Crystal & Symmetry & Case & observed & Theory & Remark & Result \\
\hline
Ni$_2$Ca$_3$Sr$_2$ & C2/m & - & - & HSE06 & - & wavenumber of the lowest-lying optical phonon at the Brillouin zone centre (negative if imaginary) 67.70 cm-1 \\
CaCoRuSiGe & P4mm & - & - & vdW-DF2 & - & atomic volume 17.9 Å3/atom \\
C$_9$H$_{13}$N$_5$O$_3$ & P$\bar{1}$ & - & - & r2SCAN+rVV10 & - & closest H–N contact distance 1.02 Å; closest C–H contact distance 1.08 Å; closest C–O contact distance 1.22 Å; closest C–N contact distance 1.33 Å \\
CdTa$_2$ & Fmmm & - & - & WC & - & N(E) within ~0.2 eV of E$_F$ 0.714 states/eV per atom; avg. Fermi velocity v$_F$ 4.474 10⁵ m/s \\
InMnNi$_2$ & Fm$\bar{3}$m & - & ordered moment 0.2 μB (for Ni, 50 K, neutron powder diffraction), ordered moment 3.7 μB (for Mn, 15 K, XMCD) & revPBE+D3 & D3 may have made this false & Ni spin moment 0.36 μB; Mn spin moment 3.48 μB \\
glassy LaAlO$_3$ & - & F at an interstitial site (F$_{i}$) & - & HSE06 & this method failed its lab check; a learned potential made the glass; the carrier often lies away from the defect & σ[ε(0/-1)] over sites, level referenced to the VBM 0.16 eV \\
L12 Ni$_3$Co & Pm$\bar{3}$m & - & - & r²SCAN & - & stiffness matrix element C$_{11}$ 293 GPa; stiffness matrix element C$_{12}$ 174 GPa; stiffness matrix element C$_{44}$ 123 GPa \\
AuIn$_3$Sr$_4$N$_4$ & I4mm & -0.75% (001) biaxial strain & - & r²SCAN & - & a 5.334 Å; unit cell dimension c 16.81 Å; mass per unit volume 6.585 g/cm³; mean NN distance 2.254 Å; shortest Au–X distance (X in the first shell) 2.109 Å; d$_{max}$ from Au to its first coordination shell 2.109 Å \\
Ru$_5$V$_4$Zr & P4/mmm & - & - & r²SCAN & - & average Bader charge of Zr 1.31 e; average Bader charge of V 1.13 e; average Bader charge of Ru -1.16 e \\
Ba6OSe3S2 & C2/m & - & - & r2SCAN+rVV10 & - & S 3p PDOS per atom integrated over occupied states 5.4; mean energy of the filled sulfur 3p states measured from the valence band edge -1.15 eV \\
Sn$_{15}$In$_{16}$PtO$_{56}$ & R$\bar{3}$m & - & - & r²SCAN & - & atomic volume 12.1 Å3/atom \\
In$_3$RuSc$_4$ & P4/mmm & - & - & r²SCAN & - & atomic volume 20.8 Å3/atom \\